Within HSE06+D3, CsBeAl2SbTe3 in C222_1, #20 is found to have a theoretical minimum direct band gap of 1.95 eV, a theoretical band gap including spin-orbit coupling of 1.70 eV, a calculated density of 4.93 g/cm3 and an energy above the convex hull of competing phases of 61 meV/atom.
PdPtSbO6 in C2/c, #15 was studied in DFT-HSE06, where its theoretical minimum direct band gap equals 1.31 eV.
Within DFT-r2SCAN, TlHgZrF7 in Cmcm, #63 is found to have a theoretical minimum direct band gap of 4.48 eV and a theoretical band gap including spin-orbit coupling of 4.22 eV.
MgFeGaO4 in P4_122, #91 was studied in DFT-HSE06, where its theoretical minimum direct band gap equals 3.38 eV.
Sr4AgO4(O2) in C2/c was studied in DFT-HSE06, where its theoretical minimum direct band gap equals 2.04 eV.
Within DFT-HSE06, BaSb2S4 in Cc is found to have a theoretical minimum direct band gap of 2.51 eV, a theoretical band gap including spin-orbit coupling of 2.38 eV and a theoretical direct band gap with SOC of 2.44 eV.
In experiments on CuAlSe2 (I-42d), the band gap is 2.67 eV (295 K), the band gap is 2.6 eV and the density is 4.7 g/cm³ (chalcopyrite). chalcopyrite CuAlSe2 in I-42d was studied in DFT-HSE06, where its theoretical minimum direct band gap equals 2.28 eV, its theoretical band gap including spin-orbit coupling equals 2.24 eV, its calculated density equals 4.70 g/cm3 and its energy above the convex hull of competing phases equals -77 meV/atom.
Within DFT-HSE06, K2HgNpS4 in P2/m is found to have a theoretical minimum direct band gap of 1.99 eV.
TlSbSi2Se6 in C2/c, #15 was studied in DFT-HSE06, where its theoretical minimum direct band gap equals 2.14 eV and its theoretical band gap including spin-orbit coupling equals 1.95 eV.
BaCa2OsO6(O2) in P-1 was studied in DFT-HSE06, where its theoretical minimum direct band gap equals 1.01 eV, its theoretical band gap including spin-orbit coupling equals 0.86 eV and its theoretical direct band gap with SOC equals 0.93 eV.
Within DFT-HSE06, Rb3Mg2CdCl9 in P-3m1, #164 is found to have a theoretical minimum direct band gap of 4.96 eV and a theoretical band gap including spin-orbit coupling of 4.77 eV.
Sm3ReO8 in P2_1/c, #14 was studied in DFT-HSE06 (remark: 4f levels left out), where its theoretical minimum direct band gap equals 3.09 eV, its theoretical band gap including spin-orbit coupling equals 2.97 eV and its theoretical direct band gap with SOC equals 2.97 eV.
Within GW (G0W0 from r2SCAN), Ag2CdSiTeSe3 in Cm, #8 is found to have a theoretical minimum direct band gap of 1.38 eV, a Z(VBM) of 0.76, a QP weight at the CBM of 0.79, a theoretical band gap including spin-orbit coupling of 1.33 eV and a theoretical direct band gap with SOC of 1.33 eV.
Ra4PbS5 in I4, #79 was studied in DFT-HSE06, where its theoretical minimum direct band gap equals 3.44 eV, its theoretical band gap including spin-orbit coupling equals 3.06 eV and its theoretical direct band gap with SOC equals 3.07 eV.
Na3MoN3 in Cmc2_1, #36 was studied in DFT-HSE06, where its theoretical minimum direct band gap equals 2.64 eV.
Pb2PoS in R-3m, #166 was studied in r2SCAN+rVV10, where its theoretical minimum direct band gap equals 0.59 eV and its theoretical band gap including spin-orbit coupling equals 0.00 eV.